First-principles data

[PBEsol] CaRh2GaGe [P4/nmm]: C33 = 170.7 GPa, C44 = 38.09 GPa, ν (Hill average) = 0.367, polycrystalline longitudinal sound velocity = 4.893 km s⁻¹, aggregate shear-wave velocity V_S = 2.245 km s⁻¹, Debye temperature from elastic wave velocities = 289.5 K
[r²SCAN+rVV10] orthorhombic Sr5Al2As6 (strontium aluminum arsenide) [Pbam, No. 55], (041) slab, terminated by Al over As: E_vac − E_F = 3.82 eV
[r²SCAN] hexagonal intermetallic Ta2Ga [P63/mmc, No. 194] (remark: without LO-TO splitting): top zone-centre optical mode = 236 cm⁻¹
[DD-r²SCANH with spin-orbit coupling] orthorhombic La2O5Ti: calculated bandgap energy = 6.07 eV
[r²SCAN, against HSE06's band edges] orthorhombic O3SnSr [Pnma, No. 62], point defect Cl_{i}: position of the defect's donor level below E_CBM = 1.44 eV, ionisation energy of the defect's deepest level with respect to the closer band edge = 1.44 eV
[PET-MAD-S 1.6 (machine-learned potential)] A15 Nb3Rh, -0.75% biaxial strain in the (001) plane: lowest q = 0 optical phonon frequency ν_opt (minus sign if imaginary) = 118.2 cm⁻¹
[r²SCAN with HSE06 band edges] hexagonal Mg2Mo3O8 (magnesium molybdenum oxide) [P63mc, No. 186], point defect Al_{Mg}, site 2b at 1/3 2/3 0, in the growth that favours it most (remark: further charges may be stable): defect formation energy with E_F halfway between the VBM and CBM = -0.13 eV
[r²SCAN+U shifted to the HSE06 gap] orthorhombic Ba4FeRuO8 (barium iron ruthenium oxide) [Cmmm, No. 65]: calculated energy difference ΔE (absorption onset minus band gap) = 0.04 eV, direct absorption edge (α = 10 μm⁻¹) = 2.66 eV, optical absorption coefficient for vertical transitions at a wavelength of 589 nm = 0.00 per μm, ideal solar cell efficiency η (thickness L = 0.5 μm, direct absorption) = 15.8 %
[r²SCAN] V1.5Sb0.5O5 [C2/c], random alloy: E_f = -2.17 eV atom⁻¹
[r²SCAN+U+rVV10] Rb3LiMn2Cl8 [P-3m1]: VB1–VB2 splitting in the spin channel of the VBM = 0.01 eV
[r²SCAN+rVV10] orthorhombic Rb2MnS3 (rubidium manganese sulfide) [Cmce, No. 64]: principal EFG component V_zz at the Mn site = 2.56 ×10²¹ V/m², η of the EFG at Mn = 0.70, magnitude of C_Q(Mn) = 20.5 MHz, highest Mn NQR frequency = 5.69 MHz
[r²SCAN] Ti2V3C4 [C2/m], at 4 GPa: calculated bandgap energy = 0.00 eV
[r²SCAN] (112) tetragonal intermetallic LiSc4Pt3 surface [I4/mmm, No. 139]: E_vac − E_F = 3.06 eV
[HSE06 + SOC] tetragonal F6OSr4 [P42/nmc, No. 137], free carriers (electrons): S (900 K, doping 1e+18 cm⁻³) = -559 μV K⁻¹, S (900 K, doping 1e+19 cm⁻³) = -362 μV K⁻¹, S (900 K, doping 1e+20 cm⁻³) = -176 μV K⁻¹
[G₀W₀@r²SCAN] Y4SbTe3 [P-3m1], start: r²SCAN: inelastic lifetime τ of 2 eV electrons in the G0W0 approximation = 3.9 fs, G0W0 electron inelastic mean free path at 2 eV = 1.5 nm, hot-hole lifetime at 2 eV (G0W0) = 12.0 fs, G0W0 hole inelastic mean free path at 2 eV = 3.9 nm, G0W0 electron inelastic mean free path at 5 eV = 0.5 nm
[PBEsol] TiSe [Pnma]: DOS within ~0.4 eV of E_F = 0.618 states/eV per atom
[PBEsol+DMFT] trigonal Ba3TaTi2O9 (barium tantalum titanium oxide) [P-3m1, No. 164]: maximum dynamically screened moment of a d shell in the paramagnetic state = 0.202 μB, largest equal-time local magnetic moment of any d shell = 1.246 μB, m*/m_band = 1.336
[r²SCAN] L12 Fe3Ga: single-axis rms displacement u_rms (Fe, 298 K) = 0.070 Å, single-axis rms displacement u_rms (Ga, 298 K) = 0.069 Å
[r²SCAN+rVV10] tetragonal Br2Cl4PtRb2 [I4/mmm, No. 139]: density of states effective mass for electrons = 0.62 m_0, N_c at 300 K = 1.2e+19 cm^-3, splitting between the lowest and second-lowest conduction bands = 0.97 eV, m_h* = 1.9 m_0, m_h* (DOS) = 5.3 m_0, N_v at 300 K = 3.1e+20 cm^-3
[r²SCAN+rVV10] triclinic GeRb4S6Tc [P1, No. 1]: VB1–VB2 splitting in the spin channel of the VBM = 0.22 eV
[r²SCAN] Na3Ca3OsO8 [R-3m]: magnetic polarization J = 0.055 T
[r²SCAN] monoclinic BaAgZnF7 (barium silver zinc fluoride) [P21/c, No. 14]: average electron effective mass = 19.00 m_0
[PET-OMAD-S (machine-learned potential)] cubic intermetallic Ti3Ag [Pm-3n, No. 223]: cell volume per atom = 16.3 Å3/atom [experiment: Ti3Ag (P4/mmm): volume 17.31 Å³/atom (diffraction)]
[r²SCAN] monoclinic intermetallic Pt2Cu3Zn [P21/m, No. 11]: minimum Pt–Cu interatomic distance = 2.58 Å, distance between nearest copper atoms = 2.60 Å, minimum Pt–Zn interatomic distance = 2.60 Å